Computed values

| formula | space group | functional | result | expt. |
|---|---|---|---|---|
| Ac₂HfSeS₄ | No. 26 | r²SCAN+rVV10 | calculated direct gap Eg^dir 0.53 eV | - |
| Mg₃ScPS₃ | No. 123 | DFT-HSE06 | calculated direct gap Eg^dir 0.26 eV; calculated density 2.83 g/cc; energy relative to competing phases 32 meV per atom | - |
| GaSiS | No. 166 | r²SCAN+rVV10 | calculated direct gap Eg^dir 1.30 eV | - |
| ReAlSi | Cm | DFT-HSE06 | calculated direct gap Eg^dir 1.11 eV | - |
| cubic MgZrF₆ | - | DFT-HSE06 | calculated direct gap Eg^dir 9.23 eV; calculated density 2.99 g/cc; energy relative to competing phases -51 meV per atom | - |
| In₃IBr₂ | No. 63 | DFT-HSE06 | calculated direct gap Eg^dir 1.70 eV | - |
| KSr₂Tl | No. 225 | DFT-HSE06 | calculated direct gap Eg^dir 0.21 eV | - |
| Be₂HBO₃F₂ | No. 1 | DFT-HSE06 | calculated direct gap Eg^dir 9.02 eV; calculated density 2.67 g/cc; energy relative to competing phases 102 meV per atom | - |
| Ba₂ZnWO₆ | No. 225 | DFT-HSE06 | calculated direct gap Eg^dir 4.56 eV; calculated band gap in the presence of spin-orbit coupling 4.46 eV | - |
| NbHS₂ | No. 194 | DFT-HSE06 | calculated direct gap Eg^dir 2.72 eV | - |
| CdSnSeBr2 | Cmcm | DFT-HSE06 | calculated direct gap Eg^dir 2.93 eV | - |
| LaTaON₂ | No. 69 | DFT-HSE06 | calculated direct gap Eg^dir 1.69 eV | LaTaON2 (alloy, Imma): band gap = 2.0 eV (optical measurement) |
| AlReO4 | C2/m | DFT-HSE06 | calculated direct gap Eg^dir 1.07 eV | - |
| AlTeBr | P21/c | DFT-HSE06 | calculated direct gap Eg^dir 3.63 eV | - |
| K₂BiScTe₄ | No. 10 | DFT-HSE06 | calculated direct gap Eg^dir 2.12 eV; calculated density 5.01 g/cc; energy relative to competing phases 5 meV per atom | - |
| SrLu2O4 | Cmcm | r²SCANh | calculated direct gap Eg^dir 4.53 eV; calculated density 8.47 g/cc; energy relative to competing phases 35 meV per atom | - |
| MgBr2 | R-3m | DFT-HSE06 | calculated direct gap Eg^dir 5.60 eV | MgBr2 (P-3m1): band gap = 8.2 eV |
| CuAlTeSe | No. 25 | DFT-HSE06 | calculated direct gap Eg^dir 1.33 eV; calculated density 5.00 g/cc; energy relative to competing phases 38 meV per atom | - |
| defect chalcopyrite HgGa₂Te₄ | - | r²SCAN+rVV10 | calculated direct gap Eg^dir 1.15 eV | - |
| zinc-blende MgS | - | DFT-r2SCAN | calculated direct gap Eg^dir 4.14 eV | - |
| TlF | No. 63 | DFT-HSE06 | calculated direct gap Eg^dir 2.89 eV | - |
| TlAuSe₃ | No. 15 | DFT-HSE06 | calculated direct gap Eg^dir 1.51 eV | - |
| Ag3FeCl6 | R-3 | r²SCAN+rVV10 | calculated direct gap Eg^dir 0.79 eV | - |
| Mn2ThSe4 | I422 | DFT-HSE06 | calculated direct gap Eg^dir 1.92 eV | - |